First-principles data

| Crystal | Symmetry | Case | Functional | Remark | Result | experiment |
|---|---|---|---|---|---|---|
| Al3InS2Se4 | P1 | - | DFT (r2SCAN) | - | mean high-frequency relative permittivity 5.315; directionally averaged long-wavelength refractive index 2.305 | - |
| orthorhombic Zr<sub>6</sub>Co<sub>2</sub>Ir | No. 71 | - | DFT (r2SCAN) | - | unscreened Drude plasma energy 2.12 eV; lowest unscreened intraband plasma energy over electric-field directions 1.80 eV; lowest bulk plasmon energy 17.51 eV; percentage of solar radiation absorbed by an opaque slab 40 %; T<sub>lum</sub> (film thickness 10 nm) 16 %; spectral width of the hyperbolic regime 0.00 eV | - |
| orthorhombic SrTc<sub>4</sub>As<sub>2</sub> | No. 65 | - | DFT (r2SCAN) | - | atomic volume 18.2 Å3/atom | - |
| tetragonal Cs<sub>2</sub>SrSnBr<sub>6</sub> | No. 123 | - | r2SCAN+rVV10 | - | magnitude of e²qQ/h at the Sr site 14.0 MHz; highest Sr NQR frequency 2.34 MHz; EFG V<sub>zz</sub> (Sn) 1.68 ×10²¹ V/m²; electric field gradient asymmetry η at the tin nucleus 0.00 | - |
| monoclinic C<sub>9</sub>H<sub>7</sub>NO<sub>4</sub>Zn | No. 15 | Cl<sub>O</sub>, on the 8f position with (x, y, z) = (0.06, 0.1, 0.57) | r2SCAN+rVV10 with HSE06 band edges | further charges may be stable | no-phonon line energy for hole trapping by the defect in charge state 0 2.83 eV; relaxation energy for hole capture in charge state 0 0.57 eV; mean energy of the phonons coupled to hole capture by a centre of charge 0 116 meV; ΔE<sub>b</sub> (classical, nonradiative hole capture, q = 0) 2.23 eV; vertical emission energy for radiative hole capture by the 0 state 2.26 eV; spectral width of the emission at T = 300 K (h⁺ capture, initial q = 0) 0.61 eV | - |
| Li6CuB4O10 | P-1 | - | r2SCAN+U | - | mean Bader charge on lithium atoms 0.90 e; mean Bader charge on copper atoms 1.23 e; mean Bader charge on boron atoms 2.41 e; mean Bader charge on oxygen atoms -1.63 e | - |
| trigonal PbCd<sub>2</sub>SeTe<sub>2</sub> | No. 156 | at a pressure of 0.5 GPa | DFT-PBEsol | - | reciprocal of the direction-averaged inverse hole effective mass 0.297 m0 | - |
| NaYGe2Br8 | P-1 | - | r2SCAN+rVV10 | - | electron effective mass along [1−10] 0.22 m0; electron effective mass at 13° from [110] 3.2 m0; electron effective mass m<sub>e</sub>* at 12° from c 9.1 m0 | - |
| Cu2MgO4 | P3m1 | - | DFT (r2SCAN) | - | net magnetic moment μ 0.38 μB per atom | - |
| monoclinic In<sub>2</sub>Al<sub>6</sub>As<sub>6</sub>BiSb | No. 8 | under +4.5% shear between [100] and [010] | MACE-MPA-0+D3(BJ) (machine-learned potential) | - | elastic strain energy 3.521 meV per atom; shear stress τ 0.972 GPa | - |
| hexagonal Na<sub>6</sub>ZnS<sub>4</sub> | No. 186 | - | DFT (r2SCAN) | - | formation energy per atom -1.25 eV per atom | - |
| Tl5Si2 | P-3m1 | no spin | DFT (r2SCAN) | - | atomic volume 28.0 Å3/atom | - |
| orthorhombic Ti<sub>4</sub>Cr<sub>2</sub>Ge<sub>5</sub> | No. 72 | - | DFT (r2SCAN) | - | formation energy per atom -0.49 eV per atom | - |
| tetragonal CClN | No. 107 | at a pressure of 4 GPa | HSE06+D3 | - | atomic volume 18.2 Å3/atom | CClN (Pmmn) at ambient pressure: volume 21.63 Å³/atom (diffraction) |
| orthorhombic InSn<sub>3</sub> | No. 71 | - | DFT (r2SCAN) | - | computed band gap E<sub>g</sub> 0.00 eV | - |
| orthorhombic NaAcTi<sub>2</sub>O<sub>6</sub> | No. 44 | - | r2SCAN shifted to the HSE06 gap | - | index of refraction along a at a wavelength of 589 nm 2.32; refractive index along the b axis at 589 nm 2.33; c-axis refractive index at 589 nm 2.31 | - |